Computed values

rock salt lanthanum monoantimonide [Fm-3m, cubic] by LDA (remark: doubtful) => density of states within about 0.2 eV of the Fermi energy 0.166 states/eV per atom
ThAuIn [P6_3mc, hexagonal] by r2SCAN => net magnetization 0.00 μB per atom
GdNi4As2 [P4_2/mnm, tetragonal] by r2SCAN => net magnetization 0.00 μB per atom
TlZrF6 [Fm-3m] by r2SCAN => net magnetization 0.00 μB per atom
Li2Fe3Ni9Si4P3 [P-6, hexagonal], double counting: fixed, kelvin: 300 by PBEsol+DMFT at 300 K with a fixed double counting => magnetic-ion share of the DMFT DOS at the gap edge where that share is smaller (0 if gapless or if a wide band sets the gap) 0.0 %
titanium [Fm-3m, cubic] by PW91 (remark: doubtful: it includes the strain energy of another functional's geometry) => ΔE vs. HCP 56.57 meV/atom
bismuth monophosphide [R3m, rhombohedral], (11-20) surface, film thickness 10.2 Å by PET-OMAD-S (machine-learned potential) => specific surface energy 0.71 J m-2
rock salt lithium bromide [Fm-3m, cubic] by PBEsol => aggregate compressional wave velocity VP 3.868 km s⁻¹, isotropic aggregate VS 2.291 km s⁻¹, θD from the mean sound velocity 279.3 K; vs observed: longitudinal speed of sound 3.624 km/s (rock salt, 295 K, Hill average of single-crystal elastic constants, ultrasonic pulse), transverse speed of sound 2.07 km/s (at 298 K), Debye temperature 246.8 K (NaCl structure, from elastic constants)
lithium borocarbide [P6_3/mmc, hexagonal], (0001) surface, alt. termination by r²SCAN+rVV10 (remark: may be polar) => specific surface energy 2.25 J m-2
scheelite-type silver(I) perrhenate by HSE06 => theoretical smallest valence-to-conduction band separation at the same k-point 3.73 eV
Heusler Ni2FeAl by r2SCAN => net magnetization 0.94 μB per atom
InGa2AlP4 [Cm, monoclinic] by GW (G0W0@PBE) => theoretical minimum direct energy gap 1.950 eV
Na2CdO2 [Cc, monoclinic] by HSE06 => formation enthalpy -1.17 eV per atom
LiTlO2 [I4_1/amd, tetragonal] by r²SCAN, of the electrons alone => refractive index 2.436, double refraction 0.155
RaBaBr4 [P2_1/m, monoclinic] by HSE06 => theoretical smallest valence-to-conduction band separation at the same k-point 5.46 eV
K2CuP [Cmcm] by r2SCAN => formation enthalpy -0.44 eV per atom